DFT results

At the r2SCAN+rVV10 level, MnLaBa2Se5 in Cmc21 shows a F_vib(50 K) of 20 meV atom⁻¹, a F_vib(100 K) of 13 meV atom⁻¹, a F_vib(200 K) of -15 meV atom⁻¹, a F_vib(298 K) of -54 meV atom⁻¹, a F_vib(600 K) of -219 meV atom⁻¹ and a F_vib(1000 K) of -498 meV atom⁻¹. In the lab, unstrained CuScO2 (R-3m) shows a volume of 12.75 Å³/atom (diffraction). According to rVV10, rhombohedral CuScO2 (uniaxially strained by -0.8% along [1-100]) has a cell volume per atom of 13.1 Å³ per atom. According to the study of a defect (r2SCAN+rVV10, against HSE06's band edges), H_i in Re2Se3S in P-1 has a formation energy of the defect with the Fermi level at mid-gap, under growth conditions that favour it of 1.21 eV and a H⁺ interstitial formation energy at the valence band edge of 0.34 eV. According to DFT-r2SCAN, Ca2CePuN4 in P2/m has an energy above the convex hull of 0.0 meV atom⁻¹, a cohesive energy per atom of 5.31 eV/atom, a density of 7.02 g cm⁻³ and a formation energy E_f calculated with spin–orbit coupling (SOC) of -1.515 eV/atom. According to HSE03, the (001) facet of Y2OS2 in P21/c (10.1 Å thin film) has a computed band gap of 3.39 eV. At the DFT-r2SCAN level, Ni2Y in P6/mmm shows a magnetic moment per atom of 0.00 Bohr magnetons per atom. According to DFT-r2SCAN, a randomly mixed alloy of Hf0.75Sc0.25CoGe in Pnma has an average magnitude of the local Hf spin moment (atomic spheres) of 0.05 μ_B, an average magnitude of the local Sc spin moment (atomic spheres) of 0.10 μ_B and an average magnitude of the local Co spin moment (atomic spheres) of 0.92 μ_B. According to r2SCAN+rVV10, Ba3P2S8 in P-3m1 has a computed band gap of 2.28 eV. At the DFT-r2SCAN level, CuGdOSe in P4/nmm (uniaxially strained by +2.25% along [100]) shows a cell volume per atom of 16.9 Å³ per atom. At the r2SCAN+rVV10 level, Ba2(C2HO4)2(C2O4)·2H2O in P21/c shows a C46 of -1.7 GPa. According to DFT-r2SCAN, PaPuGa6 in P-6m2 has an absolute value of the spin moment μS at the Pa site (SOC included) of 0.40 μ_B, an absolute value of the spin moment μS at the Pu site (SOC included) of 4.72 μ_B and a net spin moment with SOC of 4.62 μB per formula unit. According to DFT-r2SCAN, a random alloy of BeS0.754Se0.246 in F-43m has a ΔEf of -1.14 eV/atom.